Calculated properties

DFT (r2SCAN) gives Cr2Pt9Ag [P4/mmm] a states at the Fermi level per eV per atom of its element (Cr 3d) of 1.32, a states at the Fermi level per eV per atom of its element (Pt 5d) of 1.09 and a states at the Fermi level per eV per atom of its element (Ag 4d) of 0.16.
DFT (r2SCAN) predicts that germanium ditelluride (GeTe2) [P-3m1, trigonal] has a lowest optical phonon at the zone centre (negative if imaginary) of 105.2 cm⁻¹.
DFT (r2SCAN) predicts that Ti5Ge4 [Pnma, orthorhombic] has a shear modulus of 86 GPa and a Young's modulus of 214 GPa.
DFT (r2SCAN) predicts that Ba2Cu3P4(010) surface [Ibam, orthorhombic] (Ba termination above P) has a work function of 2.39 eV.
MS-PBEl predicts that LaPt2Al2B [P4/mmm, tetragonal] has a volume of 17.5 Å³ per atom.
In the lab, BaCu4As2 (R-3m) at ambient pressure shows a volume of 18.09 Å³/atom (diffraction). DFT-PBEsol predicts that BaCu4As2 [Cmmm] (at 5 GPa) has a volume of 16.7 Å³ per atom.
r2SCAN with HSE06 band edges predicts that a chromium-on-gallium antisite defect in RbGaCr2O8 [C2/m, monoclinic] (remark: further charges may be stable) has an emission width at 300 K (electron capture at charge +1) of 0.58 eV.
DFT (r2SCAN) gives SrCoSn3 [I4mm, tetragonal] a bulk modulus of 68 GPa.
DFT (r2SCAN) gives Hf2IrSi2 [C2/m] (at 8 GPa) a longest distance from Hf to its first shell of neighbours of 3.391 Å and a change in volume of -3.716 %.
r2SCAN+U predicts that RbMn3AlO8 [Cm, monoclinic] has an energy above hull of 0.0 meV/atom and a density of 4.89 g/cm³.
HSE06 with spin–orbit coupling predicts that holes in beta-zirconium molybdate has a Seebeck coefficient at 900 K (doping 1e+18 per cm³) of 839 μV/K, a Seebeck coefficient at 900 K (doping 1e+19 per cm³) of 640 μV/K, a Seebeck coefficient at 900 K (doping 1e+20 per cm³) of 442 μV/K and a Seebeck coefficient at 900 K (doping 1e+21 per cm³) of 246 μV/K.
DFT (r2SCAN) gives YAgGe2 [P4/mmm] a width of hyperbolic range of 0.00 eV and a mean interband ε2 from 800 to 2500 nm of 52.
DFT (r2SCAN) predicts that MgIrPdGa [Pmmm] has a colour CIELAB (L*) of 78, a colour CIELAB (a*) of 1, a colour CIELAB (b*) of 4 and a colour CIELAB (C*) of 5.
r2SCAN+D3 gives amorphous Se59As16Ge14Si11 (remark: a learned potential made the glass) a formation energy of -0.197 eV/atom.
DFT (LDA) gives InPbSb2 [R-3m, rhombohedral] a density of states within about 0.2 eV of the Fermi level of 0.592 states/eV per atom and a mean Fermi velocity of 9.120 10⁵ m/s.
r2SCAN+rVV10 gives Cs2Cu2US4 [C2/m] a nearest neighbours (Cu–S) of 2.32 Å, a nearest neighbours (U–S) of 2.69 Å and a nearest neighbours (Cs–S) of 3.42 Å.
DFT (r2SCAN) predicts that LiBa3NbO6 [R-3c, rhombohedral] has a volume of 16.1 Å³ per atom.
DFT (r2SCAN) predicts that HfMnCo2 [Fm-3m, cubic] has an electrons per atom (filled shells, Hf 5d) of 3.3, a band centre from the Fermi level (filled shells, Hf 5d) of -2.66 eV, an electrons per atom (filled shells, Mn 3d) of 5.6, a band centre from the Fermi level (filled shells, Mn 3d) of -2.47 eV, an electrons per atom (filled shells, Co 3d) of 7.9 and a band centre from the Fermi level (filled shells, Co 3d) of -1.96 eV.
r2SCAN with HSE06 band edges predicts that a lithium-for-calcium substitution in Ca2Al2Sn2O9 [Pbcn, orthorhombic] (remark: further charges may be stable) has a zero phonon line (electron capture at charge 0) of 3.17 eV, a relaxation energy (electron capture at charge 0) of 1.22 eV, a mean phonon energy (electron capture at charge 0) of 64 meV, a lower bound on the Huang Rhys factor (electron capture at charge 0) of 18.9, a classical barrier to nonradiative capture (electron capture at charge 0) of 0.78 eV and an emission peak if radiative (electron capture at charge 0) of 1.95 eV.
hybrid DFT (HSE06) predicts that Ti2Rh [I4/mmm, tetragonal] has a density of states within about 0.4 eV of the Fermi level of 0.358 states/eV per atom.
r2SCAN+rVV10 predicts that PaZrSe4 [C2/m, monoclinic] has a volume of 28.3 Å³ per atom.
PBEsol on HSE06 bands with spin–orbit coupling predicts that holes in 1T-HfSe2 [P-3m1] has a conductivity mass at 300 K (a) of 0.29 m_e and a conductivity mass at 300 K (c) of 0.94 m_e.
r2SCAN+rVV10 with HSE06 band edges predicts that a Rh(111) coating on Ca-terminated orthorhombic perovskite-structured CaSnO3(010) has an electron barrier of 0.810 eV.
r2SCAN+rVV10 predicts that LaBiOS2 [P4/nmm] has a mean Bader basin volume (La) of 19.4 Å³, a mean Bader basin volume (Bi) of 23.1 Å³, a mean Bader basin volume (O) of 12.6 Å³ and a mean Bader basin volume (S) of 29.2 Å³.
DFT-PBEsol predicts that Y2PdSn [Amm2] has a lowest optical phonon at the zone centre (negative if imaginary) of 77.69 cm⁻¹, an electron-phonon coupling constant λ of 0.353 and an electrons' mean free path at 300 K of 3.968 nm.
In experiments on PtSi (Pnma), the volume is 14.95 Å³/atom (diffraction). DFT (r2SCAN) gives platinum silicide (PtSi) [Pm-3m, cubic] a volume of 14.3 Å³ per atom.
r2SCAN shifted to the HSE06 gap gives SrMn2AsP [I4mm, tetragonal] a refractive index at 589 nm (across c) of 3.65 and a refractive index at 589 nm (along c) of 3.85.
DFT (r2SCAN) predicts that MgRh2Bi2 [Pmmn, orthorhombic] has a mean Bader basin volume (Mg) of 6.2 Å³, a mean Bader basin volume (Rh) of 22.7 Å³ and a mean Bader basin volume (Bi) of 26.0 Å³.
SCAN predicts that corundum-type Mg4Ta2O9 [P-3c1] (P-3c1 order with 50% unlike pairs) (remark: doubtful: it includes the strain energy of another functional's geometry) has a formation energy of -3.16 eV per atom.
r2SCAN+D3(BJ) gives a sheet of PtSSe [R-3m] (4 layers) a computed smallest direct gap of 1.194 eV.
DFT (r2SCAN) gives Cr2Sb3 [C2/m] a formation energy of 0.00 eV per atom.
DFT (r2SCAN) predicts that Ca3Ni6P5 [Pmmn] has a formation energy of -0.86 eV per atom.